First-principles data

Within r²SCAN+rVV10, AuVSe3 (space group P2/m) (remark: the magnetic order is undecided) is found to have a net magnetic moment μ of 0.22 μB per atom.
L10 FePt (space group P4/mmm) was studied in r²SCAN-L, where its net magnetic moment μ equals 1.69 μB per atom. Measurements on it find a net moment of 1.7 μB/atom.
CoNiBe2 (space group Fm-3m) was studied in r²SCAN+rVV10, where its net magnetic moment μ equals 0.00 μB per atom.
Within DFT (r2SCAN), CsCl-type caesium auride (space group Pm-3m) is found to have a net magnetic moment μ of 0.00 μB per atom.
strontium pyroantimonate (space group Imma) was studied in hybrid DFT (HSE06), where its net magnetic moment μ equals 0.00 μB per atom.
Mg4CrS5 (space group Cc) was studied in DFT (r2SCAN) (remark: the magnetic order is undecided), where its net magnetic moment μ equals 0.40 μB per atom.
CeMoO4Cl (space group Pc) was studied in RPBE, where its net magnetic moment μ equals 0.14 μB per atom.
MgCdZn2S4 (space group I-4) was studied in r²SCAN+rVV10, where its net magnetic moment μ equals 0.00 μB per atom.
Na2MnBr6 (space group P21/c) was studied in r²SCAN+U+rVV10, where its net magnetic moment μ equals 0.33 μB per atom.
CoIr5 (space group C2/m) was studied in DFT (r2SCAN), where its net magnetic moment μ equals 0.00 μB per atom.
CaSn3Te4 (space group P4/mmm) was studied in r²SCAN+rVV10, where its net magnetic moment μ equals 0.00 μB per atom.
C9H4CoN2O4 (space group P21/c) was studied in r²SCAN+rVV10, where its net magnetic moment μ equals 0.00 μB per atom.
Within DFT (r2SCAN), AuGa (space group Pnma) is found to have a net magnetic moment μ of 0.00 μB per atom.
Within r²SCAN+U, La3FeO6 (space group Cmc21) is found to have a net magnetic moment μ of 0.50 μB per atom.
Co3MnS4 (space group P-43m) was studied in DFT (r2SCAN), where its net magnetic moment μ equals 0.50 μB per atom.
TlTa12S8 (space group C2) was studied in DFT (r2SCAN), where its net magnetic moment μ equals 0.00 μB per atom.
Within DFT (r2SCAN), SrCoMoN3 (space group Pna21) is found to have a net magnetic moment μ of 0.33 μB per atom.
Within r²SCAN+rVV10, K2TcI2Br4 (space group C2/m) is found to have a net magnetic moment μ of 0.00 μB per atom.
Within hybrid DFT (HSE06), a (100)-oriented LaPdMnGe2 surface (space group I-4m2) (t_film = 8.5 Å) is found to have a net magnetic moment μ of 0.83 μB per atom.
PuZr2N4 (space group Cmcm) was studied in DFT (r2SCAN), where its net magnetic moment μ equals 0.00 μB per atom.
Within DFT (r2SCAN), CsRu(AsO4)2 (space group P-3) is found to have a net magnetic moment μ of 0.00 μB per atom.
Within hybrid DFT (HSE06), MnReIr8 (space group P4/m) (FM configuration) is found to have a net magnetic moment μ of 0.36 μB per atom.
Within DFT (r2SCAN), Y2Zr2N3 (space group R-3m) (remark: the magnetic order is undecided) is found to have a net magnetic moment μ of 0.14 μB per atom.
Mn2CrTiTe6 (space group R3) was studied in r²SCAN+rVV10, where its net magnetic moment μ equals 1.21 μB per atom.